compound & method & volume of the unit cell [Å³] \\
\hline
CdF2 (Fm-3m, 12 atoms per cell) & experiment & 156.4 \\
C10H7BF2N2O2 (P-1, 48 atoms per cell, 123 K, diffraction) & experiment & 490.6 \\
Ba2CoWO6 (cubic double perovskite, rock-salt ordered, Fm-3m, Z = 4, 300 K, neutron powder diffraction) & experiment & 532.6 \\
W (bcc, Im-3m, 2 atoms per cell, 298 K) & experiment & 31.71 \\
SrV2P2O10 (Fdd2, Z = 8, 293 K, diffraction) & experiment & 1380 \\
Cs2BaP2O7 (P21/c, Z = 4, 296 K, diffraction) & experiment & 889.9 \\
Nb3Se5Cl7 (P21/m, Z = 2, diffraction) & experiment & 744.4 \\
LiMgAs (cubic MgAgAs type (C1b, half-Heusler), F-43m, Z = 4, X-ray powder diffraction) & experiment & 236.4 \\
Gd2CoSi2 (C2/m, Z = 4, diffraction) & experiment & 387 \\
Sn2IF3 (Cmcm, Z = 4, diffraction) & experiment & 551.2 \\
CaC2 (tetragonal, I4/mmm, 6 atoms per cell) & experiment & 95.99 \\
La3Ni2O7 (Cmcm, Z = 4, diffraction) & experiment & 602.9 \\
Eu2Mo4O15 (P-1, 63 atoms per cell, 296 K, diffraction) & experiment & 963.9 \\
LaMn2Ge2 (ThCr2Si2 type, I4/mmm, 10 atoms per cell, powder, X-ray diffraction) & experiment & 193.6 \\
NaB3H4O7 (C2/c, Z = 8, diffraction) & experiment & 1116 \\
NaAlAsO4F (C2/c, 32 atoms per cell, diffraction) & experiment & 349.8 \\
NbB2 (hexagonal, P6/mmm, 3 atoms per cell) & experiment & 27.37 \\
Sr6Co5O15 (R32, hexagonal axes, Z = 3) & experiment & 968.2 \\
SnClF (Pnma, Z = 4, diffraction) & experiment & 271 \\
CsAg3S2 (C2/m, 24 atoms per cell, diffraction) & experiment & 578.3 \\
Ba4LiNb3O12 (8H perovskite, P63mc, 40 atoms per cell) & experiment & 556.3 \\
C8H8Cl2CuNO2 (P-1, 44 atoms per cell, 296 K, diffraction) & experiment & 498.4 \\
Li3As (Fm-3m, Z = 4, powder X-ray diffraction) & experiment & 239.9 \\
Nb2N3 (Pnma, 20 atoms per cell, powder X-ray diffraction) & experiment & 199.1 \\